DFT results

Q: What does DD-r2SCANH with spin-orbit coupling give for GeMoN2S (space group P3m1)?
A: The calculated electronic band gap is 1.88 eV.

Task: estimate the r2SCAN+rVV10 result for HfGeN2 (space group R3m, No. 160).
Answer: calculated electronic band gap 1.13 eV

Task: estimate the DFT-r2SCAN result for AcB2C2 (space group P4/mbm, No. 127).
Answer: calculated electronic band gap 0.00 eV

Q: What does DFT-HSE06 give for K2CuTaO4 (space group P4/mmm)?
A: The calculated electronic band gap is 3.16 eV.

Task: estimate the DFT-HSE06 result for RbCu2TaSe4 (space group Ama2).
Answer: calculated electronic band gap 2.59 eV

Q: What does DFT-HSE06 give for ScCuS2 (space group R-3m, No. 166)?
A: The calculated electronic band gap is 1.77 eV.
In experiments on ScCuS2 (P3m1), the band gap is 2.05 eV (powder, diffuse reflection spectroscopy).

Q: What does r2SCAN+rVV10 give for tetragonal silver tetraiodocadmate (space group I-42m, No. 121)?
A: The calculated electronic band gap is 2.15 eV.

Q: What does DFT-PBE give for Mo3Ru2Al (space group P4/mmm)?
A: The calculated electronic band gap is 0.00 eV.

Q: What does DFT-HSE06 give for PbRaF4 (space group Cm, No. 8)?
A: The calculated electronic band gap is 5.92 eV.

Q: What does LDA (VWN) give for Sn2CuAg (space group P-3m1, No. 164)?
A: The calculated electronic band gap is 0.00 eV.

Task: estimate the PBE0@PBE result for cubic barium metastannate (space group Pm-3m, No. 221).
Answer: calculated electronic band gap 2.71 eV
When it is measured, the band gap is 3.0 eV (perovskite, approximate).

Q: What does DFT-r2SCAN give for ZnPdCa (space group Pnma, No. 62)?
A: The calculated electronic band gap is 0.00 eV.

Task: estimate the DFT (LDA) result for a two-dimensional (2D) nanosheet of NbOS (double layer, interlayer rotation 180°, O at the Nb top site).
Answer: calculated electronic band gap 0.00 eV

Task: estimate the DFT-r2SCAN result for lithium aluminium oxide (space group P41212, No. 92).
Answer: calculated electronic band gap 5.50 eV

Task: estimate the DFT-r2SCAN result for Lu2ZrO5 (space group I-4m2).
Answer: calculated electronic band gap 3.49 eV

Q: What does DFT-r2SCAN give for TiLiOF3 (space group P21, No. 4)?
A: The calculated electronic band gap is 3.34 eV.